Simulation summary

r²SCAN+D4 run on Y2O2(CO3) [Cmcm] finished: shear modulus μ = 58 GPa, tensile modulus = 152 GPa
DFT (r2SCAN) run on Sr7Y6SF30 [R-3] finished: shear modulus μ = 47.0 GPa, tensile modulus = 121 GPa, lateral contraction ratio ν = 0.29, theoretical density = 4.90 g/cm³, modulus of hydrostatic compression = 93.8 GPa, universal anisotropy index A^U = 0.15
DFT (r2SCAN) run on Sr₃Mg₇Pt₄ intermetallic [No. 12] finished: shear modulus μ = 25.3 GPa, tensile modulus = 66.1 GPa, lateral contraction ratio ν = 0.31, theoretical density = 6.30 g/cm³, modulus of hydrostatic compression = 56.8 GPa, universal anisotropy index A^U = 0.41
DFT (r2SCAN) run on TaPt5 [Cmmm] finished: shear modulus μ = 89.3 GPa, tensile modulus = 241 GPa, lateral contraction ratio ν = 0.35, theoretical density = 20.6 g/cm³, modulus of hydrostatic compression = 267 GPa, universal anisotropy index A^U = 0.32
DFT (r2SCAN) run on HfCoPtZn intermetallic [No. 216] finished: shear modulus μ = 62.5 GPa, tensile modulus = 168 GPa, lateral contraction ratio ν = 0.34, theoretical density = 13.7 g/cm³, modulus of hydrostatic compression = 175 GPa, universal anisotropy index A^U = 1.1
DFT (r2SCAN) run on scandium iridium oxide Sc₃IrO [No. 167] finished: shear modulus μ = 50.5 GPa, tensile modulus = 135 GPa, lateral contraction ratio ν = 0.33, theoretical density = 7.08 g/cm³, modulus of hydrostatic compression = 133 GPa, universal anisotropy index A^U = 0.68
r²SCAN+rVV10 run on Ag₃Cr(NH₃)₆(CN)₆·2H₂O [No. 2] finished: shear modulus μ = 6.3 GPa, tensile modulus = 17.2 GPa, lateral contraction ratio ν = 0.36, theoretical density = 2.40 g/cm³, modulus of hydrostatic compression = 19.0 GPa, universal anisotropy index A^U = 2.1
DFT (r2SCAN) run on CoPt₈ intermetallic [No. 139] finished: shear modulus μ = 87 GPa, tensile modulus = 235 GPa
DFT (r2SCAN) run on Ti₃MnCo₄ intermetallic [No. 166] finished: shear modulus μ = 98.0 GPa, tensile modulus = 245 GPa, lateral contraction ratio ν = 0.25, theoretical density = 6.97 g/cm³, modulus of hydrostatic compression = 164 GPa, universal anisotropy index A^U = 0.05
r²SCAN+rVV10 run on Ti2PSe2 [R-3m] finished: shear modulus μ = 34 GPa, tensile modulus = 84 GPa
DFT (r2SCAN) run on FeCoB [Pnma] finished: shear modulus μ = 133 GPa, tensile modulus = 338 GPa, lateral contraction ratio ν = 0.27, theoretical density = 7.68 g/cm³, modulus of hydrostatic compression = 245 GPa, universal anisotropy index A^U = 0.59
DFT (r2SCAN) run on europium rhodium boride EuRh₃B₂ [No. 191] finished: shear modulus μ = 108 GPa, tensile modulus = 275 GPa, lateral contraction ratio ν = 0.28, theoretical density = 10 g/cm³, modulus of hydrostatic compression = 207 GPa, universal anisotropy index A^U = 0.03
DFT (r2SCAN) run on Fe5Co2 [C2/m] finished: shear modulus μ = 94.6 GPa, tensile modulus = 244 GPa, lateral contraction ratio ν = 0.29, theoretical density = 8.21 g/cm³, modulus of hydrostatic compression = 193 GPa, universal anisotropy index A^U = 0.71
DFT (r2SCAN) run on Y₈C₃OSe₃ [No. 166] finished: shear modulus μ = 65.3 GPa, tensile modulus = 160 GPa, lateral contraction ratio ν = 0.23, theoretical density = 5.38 g/cm³, modulus of hydrostatic compression = 97.8 GPa, universal anisotropy index A^U = 0.34
DFT (r2SCAN) run on MgZr2 [R-3m] finished: shear modulus μ = 45.0 GPa, tensile modulus = 112 GPa, lateral contraction ratio ν = 0.24, theoretical density = 4.87 g/cm³, modulus of hydrostatic compression = 71.9 GPa, universal anisotropy index A^U = 0.06
r²SCAN+rVV10 run on Ba2GeS5 [Cm] finished: shear modulus μ = 14.5 GPa, tensile modulus = 38.3 GPa, lateral contraction ratio ν = 0.32, theoretical density = 3.89 g/cm³, modulus of hydrostatic compression = 35.7 GPa, universal anisotropy index A^U = 1.4
DFT (r2SCAN) run on Ca2ZnAl7 [P-4m2] finished: shear modulus μ = 33.8 GPa, tensile modulus = 85.9 GPa, lateral contraction ratio ν = 0.27, theoretical density = 2.70 g/cm³, modulus of hydrostatic compression = 61.4 GPa, universal anisotropy index A^U = 0.50
DFT (r2SCAN) run on K4Ga4Sn12Ge7 [P-43n] finished: shear modulus μ = 27 GPa, tensile modulus = 68 GPa
DFT (r2SCAN) run on LaO(OH) [No. 11] finished: shear modulus μ = 39 GPa, tensile modulus = 103 GPa
DFT (r2SCAN) run on Y3Cu2Zn [P4/mmm] finished: shear modulus μ = 36.0 GPa, tensile modulus = 92.5 GPa, lateral contraction ratio ν = 0.28, theoretical density = 5.95 g/cm³, modulus of hydrostatic compression = 71.6 GPa, universal anisotropy index A^U = 0.08
r²SCAN+rVV10 run on Fe2C7O7S2 [Pnma] finished: shear modulus μ = 7 GPa, tensile modulus = 16 GPa
DFT (r2SCAN) run on MnCoIrAl [F-43m] finished: shear modulus μ = 101 GPa, tensile modulus = 256 GPa, lateral contraction ratio ν = 0.27, theoretical density = 10.6 g/cm³, modulus of hydrostatic compression = 186 GPa, universal anisotropy index A^U = 1.1
DFT (r2SCAN) run on V₃Ga intermetallic [No. 123] finished: shear modulus μ = 85.5 GPa, tensile modulus = 210 GPa, lateral contraction ratio ν = 0.23, theoretical density = 6.69 g/cm³, modulus of hydrostatic compression = 130 GPa, universal anisotropy index A^U = 1.1 [experimental value: V3Ga (A15 (Cr3Si type), Pm-3n): density 6.6 g/cm³]
DFT (r2SCAN) run on Au₃In₂Ga intermetallic [No. 63] finished: shear modulus μ = 18.2 GPa, tensile modulus = 51.1 GPa, lateral contraction ratio ν = 0.40, theoretical density = 11.8 g/cm³, modulus of hydrostatic compression = 86.7 GPa, universal anisotropy index A^U = 5.4
r²SCAN+rVV10 run on Ga₂Te₂S [No. 9] finished: shear modulus μ = 20.3 GPa, tensile modulus = 49.7 GPa, lateral contraction ratio ν = 0.23, theoretical density = 4.97 g/cm³, modulus of hydrostatic compression = 29.5 GPa, universal anisotropy index A^U = 0.56
r²SCAN+U run on nickel palladium platinum oxide Ni₂PdPtO₆ [No. 146] finished: shear modulus μ = 82 GPa, tensile modulus = 217 GPa
r²SCAN+U+rVV10 run on rubidium tungsten chloride Rb₃W₂Cl₉ [No. 194] finished: shear modulus μ = 8.4 GPa, tensile modulus = 21.9 GPa, lateral contraction ratio ν = 0.30, theoretical density = 4.14 g/cm³, modulus of hydrostatic compression = 18.1 GPa, universal anisotropy index A^U = 0.89
r²SCAN+rVV10 run on Ti₃Te₄Se₂ [No. 156] finished: shear modulus μ = 20.7 GPa, tensile modulus = 51.1 GPa, lateral contraction ratio ν = 0.23, theoretical density = 5.83 g/cm³, modulus of hydrostatic compression = 28.3 GPa, universal anisotropy index A^U = 1.7
DFT (r2SCAN) run on Y3Pt2Si2 [Cmcm] finished: shear modulus μ = 58.8 GPa, tensile modulus = 151 GPa, lateral contraction ratio ν = 0.28, theoretical density = 8.27 g/cm³, modulus of hydrostatic compression = 115 GPa, universal anisotropy index A^U = 0.29
DFT (r2SCAN) run on chromium boride CrB₂ [No. 194] finished: shear modulus μ = 252 GPa, tensile modulus = 585 GPa [experimental value: CrB2 (P6/mmm): shear modulus 175 GPa (single crystal, 300 K, rectangular parallelepiped resonance), Young's modulus 422.5 GPa (single crystal, 300 K, rectangular parallelepiped resonance)]
DFT (r2SCAN) run on Zr₄Sb₂AsP [No. 164] finished: shear modulus μ = 66.9 GPa, tensile modulus = 168 GPa, lateral contraction ratio ν = 0.26, theoretical density = 6.79 g/cm³, modulus of hydrostatic compression = 116 GPa, universal anisotropy index A^U = 0.90
DFT (r2SCAN) run on Ta4AuC2As [P-6m2] finished: shear modulus μ = 119 GPa, tensile modulus = 306 GPa, lateral contraction ratio ν = 0.28, theoretical density = 14.6 g/cm³, modulus of hydrostatic compression = 230 GPa, universal anisotropy index A^U = 0.03